DFT results

| formula | symmetry | system | experiment | theory | result |
|---|---|---|---|---|---|
| CHfTi<sub>2</sub> | Cmmm, no. 65 | - | - | PET-OMat, quasi-harmonic to first order, at constant pressure (on a structure that the potential relaxed and DFT didn't) | constant-pressure heat capacity at 300 K from a machine-learning potential 83.2 J/(mol K) |
| In<sub>2</sub>PSb | P-4m2, no. 115 | - | - | PET-OMAD-S (machine-learned potential) | orientation-averaged linear thermal expansion coefficient α<sub>L</sub>(300 K) 5.857 ×10⁻⁶ K⁻¹; thermodynamic Grüneisen parameter γ<sub>th</sub> at 300 K 0.686; C<sub>P</sub>(T = 300 K) 94.44 J/(mol K); entropy at 298.15 K 154.64 J/(mol K) |
| MgAgSb (magnesium silver antimonide) | F-43m, no. 216 | pressure: 1.5 GPa | MgAgSb (F-43m) at ambient pressure: linear thermal expansion coefficient = 21 10⁻⁶/K (300 to 693 K, high-temperature powder X-ray diffraction) | GGA-PBEsol | minimum optical phonon frequency ω<sub>min</sub> at the Γ point (imaginary modes negative) 144.2 cm⁻¹; orientation-averaged linear thermal expansion coefficient α<sub>L</sub>(300 K) 14.44 ×10⁻⁶ K⁻¹; thermodynamic Grüneisen parameter γ<sub>th</sub> at 300 K 1.788; C<sub>P</sub>(T = 300 K) 73.77 J/(mol K); entropy at 298.15 K 116.13 J/(mol K) |
| alpha-tantalum (Ta) | - | pressure: 4 GPa | Ta (Im-3m) at ambient pressure: Grüneisen parameter = 1.66 (298 K, heat capacity taken from Debye model, expansion and bulk modulus), heat capacity = 25.3 J/(mol K) (273 to 373 K, mean over range); Ta (bcc, Im-3m) at ambient pressure: linear thermal expansion coefficient = 6.3 10⁻⁶/K, standard entropy = 41 J/(mol K) (298 K) | PET-OMAD-S (machine-learned potential) | orientation-averaged linear thermal expansion coefficient α<sub>L</sub>(300 K) 7.383 ×10⁻⁶ K⁻¹; thermodynamic Grüneisen parameter γ<sub>th</sub> at 300 K 1.815; C<sub>P</sub>(T = 300 K) 24.57 J/(mol K); entropy at 298.15 K 42.16 J/(mol K) |
| AlB2-type hafnium diboride (HfB2) | - | - | linear thermal expansion coefficient = 5.7 10⁻⁶/K, linear thermal expansion coefficient = 6.39 10⁻⁶/K (polycrystal, in the basal plane, 298 to 1023 K, high-temperature X-ray diffraction), linear thermal expansion coefficient = 6 10⁻⁶/K (along c, 300 K, high-temperature X-ray powder diffraction), heat capacity = 49.45 J/(mol K) (AlB2 type) | PET-OMAD-S (machine-learned potential) | minimum optical phonon frequency ω<sub>min</sub> at the Γ point (imaginary modes negative) 417.0 cm⁻¹; orientation-averaged linear thermal expansion coefficient α<sub>L</sub>(300 K) 5.080 ×10⁻⁶ K⁻¹; linear thermal expansion coefficient perpendicular to the c axis at 300 K 2.963 ×10⁻⁶ K⁻¹; CTE ∥ c at 300 K 9.316 ×10⁻⁶ K⁻¹; thermodynamic Grüneisen parameter γ<sub>th</sub> at 300 K 1.200; C<sub>P</sub>(T = 300 K) 50.58 J/(mol K) |
| Be (beryllium) | P6<sub>3</sub>/mmc, no. 194 | pressure: 3 GPa | Be (A3, P63/mmc) at ambient pressure: linear thermal expansion coefficient = 11 10⁻⁶/K (single crystal, along c); Be (P63/mmc) at ambient pressure: linear thermal expansion coefficient = 12.4 10⁻⁶/K (in the basal plane, 300 K), Grüneisen parameter = 1.2 (295 K, experimental ambient value of the thermodynamic parameter), heat capacity = 16.44 J/(mol K) (298.15 K, assessed calorimetry); Be (hcp, P63/mmc) at ambient pressure: linear thermal expansion coefficient = 12.4 10⁻⁶/K | GGA-PBEsol | minimum optical phonon frequency ω<sub>min</sub> at the Γ point (imaginary modes negative) 477.0 cm⁻¹; orientation-averaged linear thermal expansion coefficient α<sub>L</sub>(300 K) 9.106 ×10⁻⁶ K⁻¹; linear thermal expansion coefficient perpendicular to the c axis at 300 K 10.04 ×10⁻⁶ K⁻¹; CTE ∥ c at 300 K 7.236 ×10⁻⁶ K⁻¹; thermodynamic Grüneisen parameter γ<sub>th</sub> at 300 K 1.116; C<sub>P</sub>(T = 300 K) 15.29 J/(mol K) |
| cubic antiperovskite BiCa<sub>3</sub>N | - | element: N, at: R | - | PBEsol, harmonic | PBEsol first phonon gap edge ratio (upper/lower, 1 if gapless) 1; PBEsol zero-point energy 36.0 meV atom⁻¹; harmonic lattice entropy at 298 K from PBEsol phonons 159.5 J/(mol K); minimum R-point phonon frequency from PBEsol (negative values indicate imaginary modes) 74 cm⁻¹; PBEsol nitrogen phonon band center 355 cm⁻¹; average force constant of the N atoms from DFT-PBEsol 107 N/m |
| AlH3 | R-3c | at 1.5 GPa | AlH3 (hexagonal, R-3c) at ambient pressure: heat capacity = 9.61 cal/(mol K) (298.15 K, calorimetry) | LDA | minimum optical phonon frequency ω<sub>min</sub> at the Γ point (imaginary modes negative) 285.0 cm⁻¹; orientation-averaged linear thermal expansion coefficient α<sub>L</sub>(300 K) 6.914 ×10⁻⁶ K⁻¹; linear thermal expansion coefficient perpendicular to the c axis at 300 K 8.332 ×10⁻⁶ K⁻¹; CTE ∥ c at 300 K 4.079 ×10⁻⁶ K⁻¹; thermodynamic Grüneisen parameter γ<sub>th</sub> at 300 K 0.466; C<sub>P</sub>(T = 300 K) 38.956 J/(mol K) |
| BaMg2 | P63/mmc | - | - | PET-OMAD-S (machine-learned potential) | minimum optical phonon frequency ω<sub>min</sub> at the Γ point (imaginary modes negative) 42.92 cm⁻¹; orientation-averaged linear thermal expansion coefficient α<sub>L</sub>(300 K) 33.14 ×10⁻⁶ K⁻¹; thermodynamic Grüneisen parameter γ<sub>th</sub> at 300 K 1.649; C<sub>P</sub>(T = 300 K) 76.26 J/(mol K); entropy at 298.15 K 130.65 J/(mol K) |
| monoclinic NiP2 | C2/c | - | NiP2 (cubic pyrite type, Pa-3): heat capacity = 66.96 J/(mol K) (ceramic, 303.64 K, calorimetry with 4He cooling) | r2SCAN, quasi-harmonic to first order, at constant pressure, with the electrons' part, if any | r2SCAN isobaric heat capacity at 300 K 62.1 J/(mol K) |
| hexagonal nickel antimonide (NiSb) | - | - | heat capacity = 49.7 J/(mol K) (B8, 298 K) | GGA-PBEsol | minimum optical phonon frequency ω<sub>min</sub> at the Γ point (imaginary modes negative) 133.3 cm⁻¹; orientation-averaged linear thermal expansion coefficient α<sub>L</sub>(300 K) 12.04 ×10⁻⁶ K⁻¹; linear thermal expansion coefficient perpendicular to the c axis at 300 K 11.65 ×10⁻⁶ K⁻¹; CTE ∥ c at 300 K 12.83 ×10⁻⁶ K⁻¹; thermodynamic Grüneisen parameter γ<sub>th</sub> at 300 K 1.961; C<sub>P</sub>(T = 300 K) 49.24 J/(mol K) |
| In4Sb3As | P-43m | - | - | GGA-PBEsol | orientation-averaged linear thermal expansion coefficient α<sub>L</sub>(300 K) 5.352 ×10⁻⁶ K⁻¹; thermodynamic Grüneisen parameter γ<sub>th</sub> at 300 K 0.599; C<sub>P</sub>(T = 300 K) 193.36 J/(mol K); entropy at 298.15 K 346.00 J/(mol K) |
| α-LiAlO2 | R-3m | - | LiAlO2 (phase not stated): standard entropy = 53.35 J/(mol K) (298 K) | PET-OMAD-S (machine-learned potential) | entropy at 298.15 K 48.40 J/(mol K) |
| CoO<sub>2</sub> (cobalt dioxide) | Pbcn, no. 60 | - | - | PET-OMat, harmonic (on a structure that the potential relaxed and DFT didn't) | ω<sub>upper</sub>/ω<sub>lower</sub> of the lowest phonon gap (MLIP, 1 if none) 1.07; MLIP zero-point energy E<sub>ZPE</sub> 77.4 meV atom⁻¹; MLIP vibrational entropy S<sub>vib</sub> at 298 K 42.0 J/(mol K); constant-volume heat capacity C<sub>V</sub> at 298 K (MLIP, harmonic approximation) 53.4 J/(mol K) |
| CdCsP | P6<sub>3</sub>/mmc, no. 194 | - | - | r2SCAN, harmonic | upper bound of the lowest-frequency phonon gap divided by its lower bound (r²SCAN calculation, 1 without a gap) 1.79; zero-point energy (r2SCAN) 22.5 meV atom⁻¹; DFT (r2SCAN) vibrational entropy at T = 298 K 136.5 J/(mol K) |
| GeHfS | P4/nmm, no. 129 | element: Ge | - | a learned potential, harmonic, on a structure that the potential relaxed and DFT didn't | ω<sub>upper</sub>/ω<sub>lower</sub> of the lowest phonon gap (MLIP, 1 if none) 1; MLIP zero-point energy E<sub>ZPE</sub> 37.5 meV atom⁻¹; MLIP vibrational entropy S<sub>vib</sub> at 298 K 86.7 J/(mol K); average vibrational frequency of Ge from a machine-learning potential 196 cm⁻¹; single-axis rms vibrational amplitude of germanium at 298 K with a machine learning interatomic potential 0.063 Å |
| PtSbSi | P2<sub>1</sub>/c, no. 14 | element: Sb | - | a learned potential, harmonic, at constant volume, on a structure that the potential relaxed and DFT didn't | constant-volume heat capacity C<sub>V</sub> at 298 K (MLIP, harmonic approximation) 67.8 J/(mol K) |
| CoCuLi<sub>2</sub>O<sub>4</sub> | R-3m, no. 166 | - | - | harmonic phonons (r2SCAN+U, with PBEsol+U's Born charges) | average vibrational frequency from r2SCAN with a Hubbard U correction 398 cm⁻¹; upper limit of the r²SCAN+U phonon spectrum 671 cm⁻¹; phonon zero-point energy E<sub>ZP</sub> from r2SCAN with a Hubbard U correction 74.1 meV atom⁻¹; phonon heat capacity at 298 K in the harmonic approximation (r2SCAN+U) 146.4 J/(mol K) |
| BeSiTi | P6<sub>3</sub>/mmc, no. 194 | - | - | PBEsol, harmonic, at constant volume | vibrational heat capacity at 298 K from PBEsol harmonic phonon calculations 56.7 J/(mol K) |
| rocksalt cesium bromide (CsBr) | Fm-3m, no. 225 | - | CsBr (CsCl structure, Pm-3m): linear thermal expansion coefficient = 46.1 10⁻⁶/K (300 K, X-ray); CsBr (Pm-3m): Grüneisen parameter = 2 (283 K), heat capacity = 52.9 J/(mol K) (298 K), standard entropy = 113.1 J/(mol K) (298 K) | GGA-PBEsol | orientation-averaged linear thermal expansion coefficient α<sub>L</sub>(300 K) 37.98 ×10⁻⁶ K⁻¹; thermodynamic Grüneisen parameter γ<sub>th</sub> at 300 K 1.623; C<sub>P</sub>(T = 300 K) 52.28 J/(mol K); entropy at 298.15 K 117.08 J/(mol K) |
| NaAlF<sub>4</sub> (sodium tetrafluoroaluminate) | Pnma, no. 62 | - | - | a learned potential, harmonic, on a structure that the potential relaxed and DFT didn't | ω<sub>upper</sub>/ω<sub>lower</sub> of the lowest phonon gap (MLIP, 1 if none) 1; MLIP zero-point energy E<sub>ZPE</sub> 61.3 meV atom⁻¹; MLIP vibrational entropy S<sub>vib</sub> at 298 K 130.2 J/(mol K) |
| LiScSe<sub>2</sub> | P3m1, no. 156 | element: Li | - | PET-MAD, harmonic (on a structure that the potential relaxed and DFT didn't) | ω<sub>upper</sub>/ω<sub>lower</sub> of the lowest phonon gap (MLIP, 1 if none) 1.03; MLIP zero-point energy E<sub>ZPE</sub> 35.0 meV atom⁻¹; MLIP vibrational entropy S<sub>vib</sub> at 298 K 126.0 J/(mol K); constant-volume heat capacity C<sub>V</sub> at 298 K (MLIP, harmonic approximation) 92.0 J/(mol K); average vibrational frequency of Li from a machine-learning potential 292 cm⁻¹; single-axis rms vibrational amplitude of lithium at 298 K with a machine learning interatomic potential 0.148 Å |
| L12 Al<sub>3</sub>Li | - | - | - | GGA-PBEsol | minimum optical phonon frequency ω<sub>min</sub> at the Γ point (imaginary modes negative) 214.3 cm⁻¹; orientation-averaged linear thermal expansion coefficient α<sub>L</sub>(300 K) 18.25 ×10⁻⁶ K⁻¹; thermodynamic Grüneisen parameter γ<sub>th</sub> at 300 K 1.579; C<sub>P</sub>(T = 300 K) 91.96 J/(mol K); entropy at 298.15 K 97.72 J/(mol K) |
| cubic perovskite rubidium nickel fluoride (RbNiF3) | - | element: Ni | - | harmonic phonons (r2SCAN+U, with PBE+U's Born charges) | phonon zero-point energy E<sub>ZP</sub> from r2SCAN with a Hubbard U correction 42.4 meV atom⁻¹; vibrational entropy at 298 K (r2SCAN+U) 134.5 J/(mol K); phonon heat capacity at 298 K in the harmonic approximation (r2SCAN+U) 111.0 J/(mol K); average vibrational frequency of Ni atoms (r2SCAN+U) 225 cm⁻¹; one-dimensional root-mean-square displacement of nickel at 298 K from r2SCAN+U 0.07 Å |
| Al3VO7 | R3m | - | - | PBEsol, harmonic | PBEsol first phonon gap edge ratio (upper/lower, 1 if gapless) 1.08; PBEsol zero-point energy 84.2 meV atom⁻¹; harmonic lattice entropy at 298 K from PBEsol phonons 167 J/(mol K); vibrational heat capacity at 298 K from PBEsol harmonic phonon calculations 187 J/(mol K) |
| pyrochlore neodymium zirconate (Nd2Zr2O7) | - | element: Nd | - | r2SCAN, harmonic | ω<sub>upper</sub>/ω<sub>lower</sub> of the lowest phonon gap (r2SCAN, 1 if none) 1.02; zero-point energy (r2SCAN) 59.2 meV atom⁻¹; DFT (r2SCAN) vibrational entropy at T = 298 K 245 J/(mol K); centroid of the Nd-projected phonon DOS calculated with r2SCAN 119 cm⁻¹; mean force constant of Nd (r2SCAN) 179 N/m; square root of the one-axis MSD of neodymium atoms at 0 K calculated with the r²SCAN functional 0.0363 Å |
| half-Heusler CoSbZr | F-43m, no. 216 | - | linear thermal expansion coefficient = 8.8 10⁻⁶/K (polycrystal, 96% dense, 300 to 1073 K, push-rod dilatometer) | GGA-PBEsol | minimum optical phonon frequency ω<sub>min</sub> at the Γ point (imaginary modes negative) 207.9 cm⁻¹; orientation-averaged linear thermal expansion coefficient α<sub>L</sub>(300 K) 7.544 ×10⁻⁶ K⁻¹; thermodynamic Grüneisen parameter γ<sub>th</sub> at 300 K 1.605; C<sub>P</sub>(T = 300 K) 70.44 J/(mol K); entropy at 298.15 K 89.40 J/(mol K) |
| PbCdS2 | R-3m | - | - | PBEsol, harmonic | PBEsol first phonon gap edge ratio (upper/lower, 1 if gapless) 1; PBEsol zero-point energy 23.6 meV atom⁻¹; harmonic lattice entropy at 298 K from PBEsol phonons 166.0 J/(mol K) |
| AlB<sub>2</sub>Ti<sub>2</sub> | P-6m2, no. 187 | - | - | r2SCAN, quasi-harmonic to first order, at constant pressure | r2SCAN isobaric heat capacity at 300 K 90.0 J/(mol K) |
| Ba<sub>2</sub>CuO<sub>4</sub>Sc | P4/mmm, no. 123 | - | - | PBEsol, harmonic | PBEsol first phonon gap edge ratio (upper/lower, 1 if gapless) 1.14; PBEsol zero-point energy 48.1 meV atom⁻¹; harmonic lattice entropy at 298 K from PBEsol phonons 224.8 J/(mol K) |
| AlBAs2 | P-4m2 | - | - | GGA-PBE | orientation-averaged linear thermal expansion coefficient α<sub>L</sub>(300 K) 5.539 ×10⁻⁶ K⁻¹; thermodynamic Grüneisen parameter γ<sub>th</sub> at 300 K 0.798; C<sub>P</sub>(T = 300 K) 82.60 J/(mol K); entropy at 298.15 K 90.80 J/(mol K) |
| AuGaTi | F-43m, no. 216 | element: Au | - | PBEsol, harmonic, at constant volume | vibrational heat capacity at 298 K from PBEsol harmonic phonon calculations 70.2 J/(mol K) |